DFT (r2SCAN) gives tetragonal TiPt6Pd (No. 123) a density of states N(E) averaged over approximately EF ± 0.2 eV of 0.863 states/eV per atom. r2SCAN+rVV10 predicts that C15 ZrCr2 (Fd-3m) has a density of states N(E) averaged over approximately EF ± 0.2 eV of 0.612 states/eV per atom. DFT (PBEsol) gives tetragonal Cu3Ge (100) (No. 139) (11.0-Å-thick slab) (remark: doubtful) a density of states N(E) averaged over approximately EF ± 0.2 eV of 0.300 states/eV per atom. WC predicts that cubic CaYCuAl (No. 216) has a density of states N(E) averaged over approximately EF ± 0.2 eV of 0.631 states/eV per atom and a mean Fermi speed of 4.556 10⁵ m/s. vdW-DF2 gives rhombohedral In3O (No. 167) a density of states N(E) averaged over approximately EF ± 0.2 eV of 0.310 states/eV per atom. r2SCAN+SOC gives Zr2CN (Pmmn) a density of states N(E) averaged over approximately EF ± 0.2 eV of 0.206 states/eV per atom. HISS gives orthorhombic Rh3CuZn2 (010) (No. 65) (6.3-Å-thick slab) a density of states N(E) averaged over approximately EF ± 0.2 eV of 0.410 states/eV per atom. DFT (PBEsol) predicts that hexagonal TiS (No. 187) has a density of states N(E) averaged over approximately EF ± 0.2 eV of 0.187 states/eV per atom and a mean Fermi speed of 2.254 10⁵ m/s. rVV10 gives tetragonal Mg3Sc4Ti (No. 123) a density of states N(E) averaged over approximately EF ± 0.2 eV of 1.174 states/eV per atom. DFT (PBEsol) predicts that cubic Zr6PtSn (No. 200) has a density of states N(E) averaged over approximately EF ± 0.2 eV of 0.929 states/eV per atom, a Hill shear modulus of 55.22 GPa, a VRH Young's modulus of 144.7 GPa, an elastic stiffness coefficient c11 of 234.3 GPa, an elastic stiffness coefficient c12 of 73.01 GPa and an elastic stiffness coefficient c44 of 42.67 GPa. HISS gives tetragonal Mn2InGa (No. 123) (at the lattice parameters of Ti2InGa) a density of states N(E) averaged over approximately EF ± 0.2 eV of 0.280 states/eV per atom, a spin polarization near EF of -11.93 % and a largest atomic spin magnetic moment of 4.384 μB. OFR2 predicts that trigonal Y3Zr2N4 (No. 164) has a density of states N(E) averaged over approximately EF ± 0.2 eV of 0.435 states/eV per atom. DFT (PBEsol) gives hexagonal Co2Si (No. 194) a density of states N(E) averaged over approximately EF ± 0.2 eV of 0.879 states/eV per atom. DFT (PBEsol) predicts that tetragonal SrMnGe (No. 129) (remark: doubtful: the run may have ended in a false, metastable or unconverged electronic or spin state) has a density of states N(E) averaged over approximately EF ± 0.2 eV of 0.676 states/eV per atom, a spin polarization near EF of -30.68 % and a largest atomic spin magnetic moment of 2.282 μB. In the lab, it shows an ordered moment of 3.29 μB (for Mn, at a low temperature, by neutron diffraction). DFT (r2SCAN) gives alpha-Sr2CrO4 (001) (6.3-Å-thick slab) a density of states N(E) averaged over approximately EF ± 0.2 eV of 0.506 states/eV per atom, a spin polarization near EF of 100 % and a largest atomic spin magnetic moment of 1.965 μB. MS-B86bl gives tetragonal Ba6MgAg (No. 139) a density of states N(E) averaged over approximately EF ± 0.2 eV of 1.234 states/eV per atom. N12 gives 2H-NbS2 (ε_biax = +2.25% in the (0001) plane, all other strains zero) a density of states N(E) averaged over approximately EF ± 0.2 eV of 1.023 states/eV per atom. DFT (r2SCAN) gives tetragonal TaCo3 (No. 139) a density of states N(E) averaged over approximately EF ± 0.2 eV of 1.008 states/eV per atom. DFT (r2SCAN) predicts that cubic CrIr3 (No. 221) has a density of states N(E) averaged over approximately EF ± 0.2 eV of 0.664 states/eV per atom, a mean Fermi speed of 6.115 10⁵ m/s, a spin polarization near EF of 41.09 % and a largest atomic spin magnetic moment of 2.389 μB. DFT (PBEsol) gives orthorhombic Ta2HfSi6 (No. 21) a density of states N(E) averaged over approximately EF ± 0.2 eV of 0.210 states/eV per atom, a Hill shear modulus of 143.2 GPa, a VRH Young's modulus of 339.7 GPa, a VRH Poisson's ratio of 0.186, a longitudinal sound speed in the polycrystalline material of 6.465 km s⁻¹ and a vt (polycrystal) of 4.014 km s⁻¹. AM05 gives A15 Cr3Ge a density of states N(E) averaged over approximately EF ± 0.2 eV of 0.763 states/eV per atom. optPBE-vdW predicts that rhombohedral Si5C2Ge3 (No. 160) (under 6 GPa pressure) has a density of states N(E) averaged over approximately EF ± 0.2 eV of 0.139 states/eV per atom. DFT (LDA) predicts that tetragonal Fe2Co5Ni (No. 139) (-3% uniaxial deformation along [001]) has a density of states N(E) averaged over approximately EF ± 0.2 eV of 1.325 states/eV per atom, a spin polarization near EF of -15.59 %, a largest atomic spin magnetic moment of 2.300 μB, a MAE (positive for easy axis) of -0.040 meV per atom, a uniaxial magnetocrystalline anisotropy constant Ku (positive for easy axis) of -0.628 MJ/m³ and an orbital moment of the most magnetic element of 0.049 μB. DFT (LDA) predicts that tetragonal TiS2 (No. 136) (under 4 GPa pressure) has a density of states N(E) averaged over approximately EF ± 0.2 eV of 0.166 states/eV per atom. MS-B86bl gives hcp Mg (-1.2% uniaxial deformation along [11-20]) a density of states N(E) averaged over approximately EF ± 0.2 eV of 0.382 states/eV per atom, a mean Fermi speed of 9.169 10⁵ m/s, an orientationally averaged unscreened plasma frequency of 7.143 eV, a bulk resistivity × MFP, directional mean of 10.79 10⁻¹⁶ Ω m², a total energy per atom referenced to zero strain of 0.743 meV per atom and a uniaxial normal stress (compression negative) of -0.711 GPa. DFT (PBEsol) predicts that La2NiInC (P4/mmm) has a density of states N(E) averaged over approximately EF ± 0.2 eV of 0.953 states/eV per atom, a Hill shear modulus of 32.66 GPa, a VRH Young's modulus of 86.87 GPa, an elastic stiffness coefficient c11 of 139.1 GPa, an elastic stiffness coefficient c12 of 39.06 GPa and an elastic stiffness coefficient c13 of 54.30 GPa. DFT (r2SCAN) gives TaPt2 (Fd-3m) (on the lattice of TaCo2) a density of states N(E) averaged over approximately EF ± 0.2 eV of 0.685 states/eV per atom, a Hill shear modulus of 305.4 GPa, a VRH Young's modulus of 811.2 GPa, an elastic stiffness coefficient c11 of 1072 GPa, an elastic stiffness coefficient c12 of 642.7 GPa and an elastic stiffness coefficient c44 of 386.9 GPa. PBEsol+D3(BJ) predicts that Mg3LiCu2 (P4/mmm) has a density of states N(E) averaged over approximately EF ± 0.2 eV of 0.343 states/eV per atom. hybrid DFT (HSE06) predicts that cubic MgPtNiIn (No. 216) (under 8 GPa pressure) has a density of states N(E) averaged over approximately EF ± 0.2 eV of 0.349 states/eV per atom and a mean Fermi speed of 9.696 10⁵ m/s. DFT (PBEsol) predicts that cubic UAs (No. 221) has a density of states N(E) averaged over approximately EF ± 0.2 eV of 2.359 states/eV per atom, a mean Fermi speed of 1.355 10⁵ m/s, a spin polarization near EF of 81.03 %, a Hill shear modulus of 31.57 GPa, a VRH Young's modulus of 86.49 GPa and an elastic stiffness coefficient c11 of 179.7 GPa. DFT (r2SCAN) predicts that trigonal Ti6As (No. 162) has a density of states N(E) averaged over approximately EF ± 0.2 eV of 0.549 states/eV per atom. GFN1-xTB (tight binding) predicts that 1T-NbSe2 (+0.75% uniaxial deformation along [1-100]) has a density of states N(E) averaged over approximately EF ± 0.2 eV of 1.221 states/eV per atom and a mean Fermi speed of 2.017 10⁵ m/s.